Computed values

PBE gives AcRu2Si2 (I4/mmm) a calculated bandgap of 0.00 eV. HSE06@PBE gives cubic perovskite potassium tantalate (biaxial ε_∥ = -2%, (001) plane) a calculated bandgap of 3.98 eV. When unstrained KTaO3 (Pm-3m) is measured, the band gap is 3.5 eV (powder, diffuse reflectance). DD-r2SCANH with spin-orbit coupling gives InTaO3 (R-3, #148) a calculated bandgap of 1.70 eV. PBEsol predicts that Mg2RhSn (F-43m, #216) has a calculated bandgap of 0.00 eV. HSE06 gives TlWF7 (R3) a calculated bandgap of 4.63 eV. HSE06 predicts that MgMn2Bi2 (P-3m1, #164) has a calculated bandgap of 0.32 eV. r2SCAN gives ordered Si0.5Sn0.5 (C2/c, #15) a calculated bandgap of 0.00 eV. HSE06 predicts that Hg3SO4 (Cm, #8) has a calculated bandgap of 1.88 eV. DD-r2SCANH gives LiBS2O8 (P-4, #81) a calculated bandgap of 11.69 eV. HSE06 gives double perovskite tricalcium tungstate a calculated bandgap of 4.71 eV. Experimentally, Ca3WO6 (P21/c) has a band gap of 3.6 eV (powder, diffuse reflectance). r2SCAN predicts that NaCr2O4 (Pnma, #62) has a calculated bandgap of 0.00 eV. PBE gives GaNO4(100) (I-4, #82) (9.1-Å-thick slab) a calculated bandgap of 3.14 eV. optB88-vdW gives Y2InN3 (P-3m1) (on the lattice of Sc2InN3) a calculated bandgap of 1.13 eV. r2SCAN gives RbAlO2 (P2/m) a calculated bandgap of 4.41 eV. HSE06 gives SrMg2P2 (P-3m1) a calculated bandgap of 2.11 eV. HSE06 predicts that Ba3HfS5 (P4/mmm) has a calculated bandgap of 1.56 eV. LDA predicts that hafnium silicon telluride (P4/nmm, #129) has a calculated bandgap of 0.00 eV. PBE predicts that TaWS2Se2 (P3m1, #156) (biaxial ε_∥ = -3%, (0001) plane) has a calculated bandgap of 0.00 eV. HSE06 gives a 2D sheet of tungsten ditelluride (remark: doubtful: the step to a band edge, which was taken from another method's bands, may not hold here) a calculated bandgap of 1.63 eV. HSE06 predicts that CsSrCrUO6 (F-43m, #216) has a calculated bandgap of 3.26 eV. HSE06@PBE gives cubic cesium germanium bromide a calculated bandgap of 0.78 eV. PBEsol gives AgCu3O2 (Cmce) (+2% uniaxial strain along [100], other dimensions held) a calculated bandgap of 0.47 eV. r2SCAN gives Hf2MnCu (P4/mmm, #123) a calculated bandgap of 0.00 eV. optB88-vdW predicts that stannite Cu2ZnGeSe4 (I-42m) has a calculated bandgap of 0.00 eV. In experiments on Cu2ZnGeSe4 (I-4), the band gap is 1.38 eV (powder, diffuse reflectance). PBE0 predicts that zinc-blende BP (F-43m) (-1.2% uniaxial strain along [111]) has a calculated bandgap of 2.73 eV. Experiment gives unstrained BP (zincblende, F-43m) a band gap of 2.1 eV (300 K). HSE06 predicts that pyrochlore lutetium pyrogermanate has a calculated bandgap of 5.30 eV. r2SCAN gives CaHfNi2Sb2 (R3m, #160) a calculated bandgap of 0.18 eV. HSE06 predicts that KCu2I3 (Cmc21, #36) has a calculated bandgap of 2.97 eV. r2SCAN+U gives Na2NiAlO4 (P2/m, #10) a calculated bandgap of 0.32 eV. HSE06 gives KYO2 (R-3m, #166) (lattice fixed to that of KLaO2) a calculated bandgap of 4.69 eV. LDA predicts that TaAgCuAl (P4mm, #99) has a calculated bandgap of 0.00 eV. GW (G₀W₀@r2SCAN) predicts that K2AsF5 (Cmcm, #63) has a calculated bandgap of 8.96 eV.